DFT results

compound; space group; case; method; remark; result; expt.
Pa3Ge7Si2; Amm2; -; DFT-r2SCAN; -; magnetization M 0.00 μB/atom; -
iron(II,III) oxide; Pm; -; r2SCAN+U; -; computed minimum vertical gap between the valence and conduction bands 0.39 eV; -
Ir5Zn2SiB2; P4/mbm; -; a learned potential, quasi-harmonic to first order, on a structure that the potential relaxed and DFT didn't; -; "direction-averaged linear CTE at 300 K (MLIP) 8.0 ×10⁻⁶ K⁻¹; MLIP-predicted mean CLTE, 300 K to 1000 K 8.7 ×10⁻⁶ K⁻¹; average Grüneisen parameter at 300 K from a machine-learning potential 2.23; α_V K_T (300 K, ML potential) 6.53 MPa/K; axial thermal expansivity along a at T = 300 K using a machine-learned force field 7.9 ×10⁻⁶ K⁻¹; MLIP-predicted axial thermal expansion coefficient α_b at 300 K 7.9 ×10⁻⁶ K⁻¹"; -
Al2SnS4; I4; -; r2SCAN+rVV10; -; V/N 22.9 A^3/atom; -
TiMoBr2Cl4; C2; -; r2SCAN+U+rVV10; -; "maximum local moment m_max 2.15 μ_B; net magnetization 0.00 T; E(lowest non-FM order) − E(FM) -3 meV per magnetic atom"; -
BaGe; Cmcm; -; DFT-PBEsol; doubtful; average band velocity magnitude at E_F 3.185 10⁵ m/s; -
copper indium gallium oxide (Cu3InGa2O6); C2/m; -; DFT-PBEsol; -; bulk modulus K 154 GPa; -
zinc-blende GaAs; F-43m; -3% biaxial strain in the (001) plane; DFT-PBEsol; -; computed band gap 0.52 eV; unstrained GaAs (cubic, F-43m): band gap 1.4 eV (298 K)
radium hafnium sulfide (RaHfS3); P6_3/mmc; -; DFT-r2SCAN; -; magnetization M 0.00 μB/atom; -
Sr-Pd-In compound SrPd2In2; I4/mmm; wavelength: 633, thickness: 10; DFT-PBEsol; -; "chroma C* 27; planar-surface α_s 32 %; daylight transmittance at a film thickness of 10 nm 53 %; bandwidth of hyperbolic dispersion 0.00 eV; polarization contrast in reflectance at 633 nm 6 points"; -
Ti2VCN2; I4/mmm; -; DFT-PBEsol; -; computed band gap 0.00 eV; -
strontium cadmium selenide (Sr4Cd3Se7); R3; temperature: 300; Boltzmann equation in PET-MAD, on a structure that the potential relaxed and DFT didn't; -; "average lattice thermal conductivity at 300 K from the Boltzmann transport equation with a machine-learned potential 0.75 W m-1 K-1; lattice thermal conductivity along the most conductive direction at 300 K from the Boltzmann transport equation with a machine-learned potential 0.77 W m-1 K-1; Boltzmann-transport lattice thermal conductivity κ_l along the poorest-conducting direction at 300 K from a machine-learned force field 0.75 W m-1 K-1; highest-to-lowest directional ratio of lattice thermal conductivity κ_l at 300 K obtained by solving the BTE with a machine learning potential (MLP) 1.04; mean lattice contribution to the thermal conductivity at 300 K with all elements monoisotopic (Boltzmann equation, machine-learnt potential) 0.76 W m-1 K-1; mean relative phonon linewidth at 300 K (BTE, machine-learning potential) 6.7 %"; -
zinc-blende cobalt(II) oxide; -; gap: HSE06, wavelength: 589, thickness: 500; r2SCAN+U with independent particles and HSE06's gap, at 589 nm; -; "refractive index at 589 nm 2.15; optical birefringence at 589 nm 0.024"; CoO (B1, Fm-3m): refractive index 2.33 (at 589 nm)
Cs2MnPdCl6; R-3m; transition: Néel; r2SCAN linear response, Monte Carlo; -; Néel temperature from linear-response theory 426 K; -
B1 magnesium oxide; -; -; WC; -; hole conductivity effective mass (directional harmonic mean) 0.845 m₀; -
BaTa2V2O11; Cm; -; DD-r2SCANH with spin-orbit coupling; -; DD-r2SCANH minimum direct gap minus fundamental gap 0.00 eV; -
PZT 50/50; I4mm; -; an optimally tuned hybrid with spin-orbit coupling; -; computed band gap 3.29 eV; -
MoPo2Te2; P-6m2; -; r2SCAN+rVV10, from the Fermi surface; -; mean plasma frequency 4.44 eV; -
LiSrTa2O6(OH); Ama2; -; DFT-HSE06; -; computed minimum vertical gap between the valence and conduction bands 3.87 eV; -
Bi(IO3)3; R-3; -; r2SCAN+rVV10; -; V/N 15.9 A^3/atom; Bi(IO3)3 (P21/c): volume 15.37 Å³/atom (diffraction)
ZnMn3O4; P-1; -; r2SCAN+U; -; formation energy -1.86 eV atom⁻¹; -
cubic rhenium trioxide; -; -; DFT-r2SCAN; -; formation energy -1.76 eV atom⁻¹; formation enthalpy -620 kJ/mol (298 K)
Ru-W-Mo compound RuWMo2; Fm-3m; keeping the TaWMo2 lattice; DFT-PBEsol; -; "density of states within about 0.2 eV of the Fermi energy 1.349 states/eV per atom; average band velocity magnitude at E_F 3.697 10⁵ m/s; Drude ħω_p (rms average over x, y and z) 6.884 eV; (ρλ)_avg over directions 5.252 10⁻¹⁶ Ω m²"; -
lithium strontium tungsten nitride (LiSrWN3); Pna2_1; -; DFT-r2SCAN; -; formation energy -0.99 eV atom⁻¹; -
KSn2F5; I4/mmm; -; r2SCAN+rVV10; -; V/N 16.4 A^3/atom; -
CsIr2Si2; Fddd; -; DFT-r2SCAN; -; magnetization M 0.00 μB/atom; -
potassium tantalate; Pm-3m; +2% (001) biaxial strain; LAK; -; "total energy per atom referenced to zero strain 14.16 meV per atom; mean in-plane normal stress in the tension-positive convention 8.911 GPa"; -
zinc hexafluorozirconate; P-31c; -; DFT-PBE; -; "ρ 3.75 g/cm³; decomposition energy ΔE_d (compound minus competing phases) 22 meV per atom; cohesive energy (E_coh) 4.97 eV atom⁻¹"; -
lithium aluminate; R-3m; -; DFT-r2SCAN; -; bulk modulus K 152 GPa; -
InSbSeTe2; R3m; atomically thin sheet, 1 layer thick; PBE+D3(BJ); -; cleavage energy E_cl 0.46 J/m^2; -
KFeTe2; C2/c; +3% biaxial strain in the (010) plane; DFT-PBE; -; "longest Fe bond length in the first coordination shell 2.570 Å; strain perpendicular to the (010) plane -2.045 %"; -
titanium iron carbide (Ti3Fe3C); P4/nmm; -; DFT-r2SCAN; -; "ρ 6.13 g/cm³; decomposition energy ΔE_d (compound minus competing phases) 109 meV per atom; cohesive energy (E_coh) 5.45 eV atom⁻¹; DOS at the Fermi level 0.51 per eV per atom"; -